{"compound": "monoclinic Rb₂Pb₂Te₂Se", "space_group": "C2/m", "method": "r²SCAN+rVV10", "atomic volume [Å³/atom]": 42}
{"compound": "tetragonal Ni₉SbAs₂", "space_group": "P4/mmm", "method": "r²SCAN", "atomic volume [Å³/atom]": 12}
{"compound": "tetragonal Ta₂Si", "space_group": "I4/mcm", "method": "MACE-MPA-0 (machine-learned potential)", "atomic volume [Å³/atom]": 16}
{"compound": "monoclinic Ra₄UN₄", "space_group": "C2/m", "method": "r²SCAN+rVV10", "atomic volume [Å³/atom]": 28}
{"compound": "orthorhombic Cs₂Te₂", "space_group": "Pbam", "method": "r²SCAN+rVV10", "atomic volume [Å³/atom]": 44}
{"compound": "tetragonal Cs₂AlTe₂I", "space_group": "I4̄m2", "method": "r²SCAN", "atomic volume [Å³/atom]": 40}
{"compound": "tetragonal MgBi₂O₆", "space_group": "P4̄2₁m", "method": "MACE-MPA-0 (machine-learned potential)", "atomic volume [Å³/atom]": 14}
{"compound": "A15 Mo₃Ir", "method": "PET-MAD-S 1.6 (machine-learned potential)", "atomic volume [Å³/atom]": 15}
{"compound": "rhombohedral ordered Ge₀.₈Sn₀.₂S₀.₂Te₀.₈", "space_group": "R3̄m", "system": "under 2 GPa pressure", "method": "GGA-PBEsol", "atomic volume [Å³/atom]": 24}
{"compound": "rhombohedral Sr₃YSn₆", "space_group": "R3̄c", "method": "r²SCAN", "atomic volume [Å³/atom]": 32}
{"compound": "cubic GdS", "space_group": "Fm3̄m", "method": "r²SCAN", "atomic volume [Å³/atom]": 22}
{"compound": "tetragonal ordered Ga₀.₈Al₀.₂P₀.₈As₀.₂", "space_group": "I4̄m2", "method": "AM05", "atomic volume [Å³/atom]": 21}
{"compound": "RbCdBiI6", "space_group": "P312", "system": "at 6 GPa", "method": "GGA-PBEsol", "atomic volume [Å³/atom]": 36}
{"compound": "Fe3WO6", "space_group": "P1", "method": "r²SCAN+U", "atomic volume [Å³/atom]": 11}
{"compound": "hexagonal Rb₂Mo₃O₉(SeO₃)", "space_group": "P6₃", "method": "r²SCAN", "atomic volume [Å³/atom]": 15}
{"compound": "trigonal Ga₃SbN₃As", "space_group": "P3m1", "method": "HSE", "atomic volume [Å³/atom]": 15}
{"compound": "B1 NaH", "method": "HSEsol", "atomic volume [Å³/atom]": 14, "experiment": "volume = 14.53 Å³/atom (diffraction)"}
{"compound": "CaMgAl2Si2N6", "space_group": "Pc", "method": "r²SCAN", "atomic volume [Å³/atom]": 11}
{"compound": "orthorhombic W₃VCN", "space_group": "Imm2", "system": "-3% isotropic strain within the (010) plane", "method": "HSE12s", "atomic volume [Å³/atom]": 11}
{"compound": "hexagonal Hf₄C₂AsS", "space_group": "P6̄m2", "method": "MACE-MPA-0 (machine-learned potential)", "atomic volume [Å³/atom]": 15}
{"compound": "tetragonal ScCr₂Ge₂", "space_group": "I4/mmm", "system": "-1% isotropic strain within the (001) plane", "method": "HSEsol", "atomic volume [Å³/atom]": 17}
{"compound": "tetragonal NiIn₂", "space_group": "P4/mmm", "method": "BEEF-vdW", "atomic volume [Å³/atom]": 21}
{"compound": "CsCl-type TlI", "space_group": "Pm-3m", "method": "PBE0", "atomic volume [Å³/atom]": 39, "experiment": "volume = 36.99 Å³/atom (diffraction)"}
{"compound": "tetragonal Rb₃CdBr₅", "space_group": "I4/mcm", "method": "r²SCAN+rVV10", "atomic volume [Å³/atom]": 35}
{"compound": "orthorhombic Ca₃SnSe₄", "space_group": "Cmmm", "method": "r²SCAN+rVV10", "atomic volume [Å³/atom]": 26}
{"compound": "In2Ga3P4Sb", "space_group": "Cm", "system": "-1.2% uniaxial strain along [010]", "method": "r²SCAN", "atomic volume [Å³/atom]": 24}
{"compound": "monoclinic KHf₇TaC₂N₈", "space_group": "Pm", "method": "r²SCAN", "atomic volume [Å³/atom]": 14}
{"compound": "tetragonal Zr₅Mn₄Ir", "space_group": "P4/mmm", "method": "r²SCAN", "atomic volume [Å³/atom]": 19}
{"compound": "monoclinic Sr₂GeO₄", "space_group": "P2₁/m", "system": "under 2 GPa pressure", "method": "r²SCAN+D3(BJ)-ATM", "atomic volume [Å³/atom]": 15}
{"compound": "hexagonal Y₆IrSn₂", "space_group": "P6̄2m", "method": "r²SCAN", "atomic volume [Å³/atom]": 28}
{"compound": "rhombohedral LiMgH₃", "space_group": "R3c", "method": "r²SCAN", "atomic volume [Å³/atom]": 9}
{"compound": "chantalite (CaAl₂SiO₄(OH)₄)", "method": "r²SCAN", "atomic volume [Å³/atom]": 9, "experiment": "volume = 8.92 Å³/atom (diffraction)"}